Computed values

Al2CS (space group I-42d, #122) / PBEsol / volume: 15.2 Å³ per atom
Tb2SbO2 (space group I4/mmm, #139) / r2SCAN / volume: 19.8 Å³ per atom
Mn3Fe2Co (space group Cmm2, #35) / r2SCAN (remark: doubtful: it relaxed to a cell whose proportions differ from the given one's by over 8%) / volume: 13.2 Å³ per atom
BaHgSe2 (space group Pca21) / r2SCANh / volume: 32.5 Å³ per atom; vs measured: BaHgSe2 (Pmc21): volume 30.76 Å³/atom (153 K, diffraction)